Simulation summary

compound, symmetry, case, method, result, experimental value
SrCu3O4, Cmmm, -, GGA-PBEsol, electronic density of states near the Fermi level (within about 0.4 eV) 0.333 states/eV per atom; spin polarization around the Fermi energy 4.03 %; maximum site-projected spin moment 0.189 μB, -
LiPtIn2, Fm-3m, -, GGA-PBEsol, electronic density of states near the Fermi level (within about 0.4 eV) 0.232 states/eV per atom, -
ScPd2Cu, P4/mmm, -, HSE, electronic density of states near the Fermi level (within about 0.4 eV) 0.280 states/eV per atom, -
TiWSi2O8, Imm2, superlattice with a 1 + 1 repeat, GGA-PBEsol, electronic density of states near the Fermi level (within about 0.4 eV) 0.340 states/eV per atom; spin polarization around the Fermi energy 18.15 %; maximum site-projected spin moment 0.252 μB, -
CaMgAl4, F-43m, "neutral Mg-on-Al antisite, 48-atom cell", optB88-vdW, electronic density of states near the Fermi level (within about 0.4 eV) 0.527 states/eV per atom, -
MnPd5Ga, P4/mmm, "Ag substituting for Pd (12-fold site), 1 in 20", GGA-PBEsol, electronic density of states near the Fermi level (within about 0.4 eV) 0.643 states/eV per atom; spin polarization around the Fermi energy 8.74 %; net μ_spin per cell 16.03 μB; maximum site-projected spin moment 3.864 μB, -
MoMn3Te8, R-3m, -, rev-vdW-DF2+SOC, electronic density of states near the Fermi level (within about 0.4 eV) 0.676 states/eV per atom; maximum site-projected spin moment 2.923 μB; maximum on-site orbital magnetic moment (absolute value) 0.066 μB, -
Sc4Co2PdZn, R-3m, magnetic moments reversed on every other (10-10) plane, r²SCAN, electronic density of states near the Fermi level (within about 0.4 eV) 0.597 states/eV per atom; maximum site-projected spin moment 1.307 μB, -
C38-type MnAlGe, -, -, r²SCAN+rVV10, electronic density of states near the Fermi level (within about 0.4 eV) 0.335 states/eV per atom; spin polarization around the Fermi energy 33.66 %; maximum site-projected spin moment 2.581 μB, "ordered moment = 1.7 μB (Cu2Sb type, for Mn, M(I) site)"
ordered Zr0.5Ti0.5Se2, P2/m, "Al at the Zr position (AlZr), 1 in every 4 substituted", r²SCAN, electronic density of states near the Fermi level (within about 0.4 eV) 0.209 states/eV per atom, -
Co2MnGa, Pm-3m, -, GGA-PBEsol, electronic density of states near the Fermi level (within about 0.4 eV) 0.693 states/eV per atom; spin polarization around the Fermi energy 56.39 %; maximum site-projected spin moment 2.523 μB; energy relative to the ordered Fm-3m structure 55.01 meV/atom, "Co2MnGa (L21, Fm-3m): ordered moment = 3 μB (for Mn)"
Ru2Co4NiPtAl8, I4/mmm, -, MVS, electronic density of states near the Fermi level (within about 0.4 eV) 0.413 states/eV per atom, -
MgAl, Cmmm, on the lattice of MgZn, r²SCAN+D3(BJ), electronic density of states near the Fermi level (within about 0.4 eV) 0.338 states/eV per atom; direction-averaged Drude plasma frequency 8.641 eV; orientation-averaged ρλ product 8.180 10⁻¹⁶ Ω m², -
FeSi, Pm-3m, -, GGA-PBEsol, electronic density of states near the Fermi level (within about 0.4 eV) 0.502 states/eV per atom, -
Ti2AlC MAX phase, P63/mmc, -, LDA, electronic density of states near the Fermi level (within about 0.4 eV) 0.403 states/eV per atom, -
Sc8P3S4O, R-3m, "As substituting for P, 1 in 6", r²SCAN, electronic density of states near the Fermi level (within about 0.4 eV) 0.400 states/eV per atom, -
Sr2Fe3O3S2, Pbam, -, r²SCAN+rVV10, electronic density of states near the Fermi level (within about 0.4 eV) 0.257 states/eV per atom; spin polarization around the Fermi energy -87.04 %; maximum site-projected spin moment 3.497 μB, "ordered moment = 3.75 μB (for Fe, 2 K, neutron powder diffraction)"
Sc4AsTe3, Cmmm, -, optPBE-vdW, electronic density of states near the Fermi level (within about 0.4 eV) 0.641 states/eV per atom, -
Ru2Co2PtAl5, P4mm, "neutral Al vacancy (site 1 of 5), 40-atom cell", r²SCAN, electronic density of states near the Fermi level (within about 0.4 eV) 0.472 states/eV per atom; spin polarization around the Fermi energy 0.27 %; maximum site-projected spin moment 0.529 μB, -
Ti4Mn3Fe, I4/mmm, -1.6% uniaxial strain parallel to [001], r²SCAN, electronic density of states near the Fermi level (within about 0.4 eV) 1.061 states/eV per atom; energy difference ΔE with respect to the unstrained lattice 3.531 meV/atom; uniaxial stress σ (positive in tension) -5.201 GPa, -
CoIrNi2Cu8, I4/mmm, -, r²SCAN, electronic density of states near the Fermi level (within about 0.4 eV) 0.655 states/eV per atom; highest zone-center phonon frequency of the computed cell 272.7 1/cm; maximum site-projected spin moment 2.121 μB; ΔH_mix relative to IrNiCu4 (P4/mmm) and CoNiCu4 (P4/mmm) -26.16 meV/atom, -
TiMo3Se8, P-6m2, -, r²SCAN, electronic density of states near the Fermi level (within about 0.4 eV) 0.154 states/eV per atom, -
Ca4Bi2Sb, I-42d, "neutral Sb-on-Bi antisite, 28-atom cell", vdW-DF-cx, electronic density of states near the Fermi level (within about 0.4 eV) 0.614 states/eV per atom, -
TiWS2Se2, P-3m1, -0.5% (0001) biaxial strain, rVV10, electronic density of states near the Fermi level (within about 0.4 eV) 0.302 states/eV per atom; energy difference ΔE with respect to the unstrained lattice 0.658 meV/atom; average in-plane stress (tensile positive) -1.040 GPa, -
Pt2Au, Fmmm, -, r²SCAN, electronic density of states near the Fermi level (within about 0.4 eV) 1.046 states/eV per atom; highest zone-center phonon frequency of the computed cell 175.6 1/cm, -
ZrNbC, P3m1, superlattice with a 3 + 3 repeat, HSE, electronic density of states near the Fermi level (within about 0.4 eV) 0.487 states/eV per atom, -
CaNi2Ga2, Fmmm, -, r²SCAN-L, electronic density of states near the Fermi level (within about 0.4 eV) 0.592 states/eV per atom, -
Ti4NiCu3, Pmm2, -, GGA-PBEsol, electronic density of states near the Fermi level (within about 0.4 eV) 0.652 states/eV per atom, -
InBY4Sb6, Cm, -, vdW-DF-cx, electronic density of states near the Fermi level (within about 0.4 eV) 0.254 states/eV per atom, -
Pt5Cu2Ga, Pbam, "Pd at the Cu position (PdCu), 1 in every 8 substituted", GGA-PBEsol, electronic density of states near the Fermi level (within about 0.4 eV) 0.673 states/eV per atom, -
Y2Ga2Se, C2/m, -, r²SCAN+SOC, electronic density of states near the Fermi level (within about 0.4 eV) 0.223 states/eV per atom, -
CaPtGa5, P4/mmm, "Cd at the Ga position (CdGa) (12-fold site), 1 in every 20 substituted", GGA-PBEsol, electronic density of states near the Fermi level (within about 0.4 eV) 0.303 states/eV per atom, -